Computed values

| Formula | Symmetry | experiment | Theory | Remark | Result |
|---|---|---|---|---|---|
| NaCdAs | P4/nmm | - | r²SCAN | - | density ρ 4.94 g/cm3; energy relative to competing phases 24 meV atom⁻¹; cohesive energy (E_coh) 2.16 eV per atom |
| AuP₂ | C2/c | - | r2SCAN+rVV10 | - | density ρ 7.81 g/cm3; cohesive energy (E_coh) 3.71 eV per atom; Fermi-level density of states 0.388 per eV per atom |
| a-Al₀.₈Na₀.₂Ox | - | - | r2SCAN+rVV10 | a learned potential made the glass | density ρ 2.906 g/cm3; Young's modulus (Y) 123.008 GPa; average cation coordination 4.650; bond length averaged over all bonds 1.955 Å; ΔE_form -3.063 eV per atom |
| Ba2MgIn7 | P-4m2 | - | r²SCAN | - | density ρ 6.15 g/cm3 |
| Ca₄Mg₃Al₅ | P6₃/mmc | - | r2SCAN+rVV10 | - | density ρ 2.18 g/cm3; energy relative to competing phases 23 meV atom⁻¹; cohesive energy (E_coh) 3.01 eV per atom; Fermi-level density of states 0.45 per eV per atom |
| In3As2Sb | P31m | - | r²SCAN | - | density ρ 5.560 g/cm3; average distance from each atom to its closest neighbor 2.674 Å; lattice parameter a 7.647 Å; lattice constant c 7.267 Å; ⟨d_NN⟩ (In site, 4-fold coordination) 2.713 Å |
| a-Ta₀.₆₅Al₀.₂₇Hf₀.₀₈Ox | - | - | r2SCAN+rVV10 | a learned potential made the glass | density ρ 6.78 g/cm3 |
| K2CaSnS4 | P2/m | - | HSE | - | density ρ 3.004 g/cm3; average distance from each atom to its closest neighbor 2.759 Å; lattice parameter a 6.939 Å; b 3.983 Å; lattice constant c 7.649 Å; conventional unit cell angle β 107.2 ° |
| Zn₂AuSbO₆ | Ibca | - | r2SCAN+rVV10 | - | density ρ 7.75 g/cm3; cohesive energy (E_coh) 3.96 eV per atom |
| AuTaSe | P4/nmm | - | r2SCAN+rVV10 | - | density ρ 13.39 g/cm3; energy relative to competing phases 168 meV atom⁻¹; cohesive energy (E_coh) 5.31 eV per atom; Fermi-level density of states 0.56 per eV per atom |
| matlockite-type barium fluoride bromide | - | density 4.96 g/cm³ (291 K) | r²SCAN | - | density ρ 5.13 g/cm3; energy relative to competing phases -66 meV atom⁻¹; cohesive energy (E_coh) 4.86 eV per atom |
| MoPt2-type CrNi2 | Immm | a = 2.508 Å (polycrystal, synchrotron XRD, on the paper's own axes) | r²SCAN | - | density ρ 8.881 g/cm3; average distance from each atom to its closest neighbor 2.439 Å; lattice parameter a 2.442 Å; b 3.542 Å; lattice constant c 7.324 Å; ⟨d_NN⟩ (Cr site, 12-fold coordination) 2.462 Å |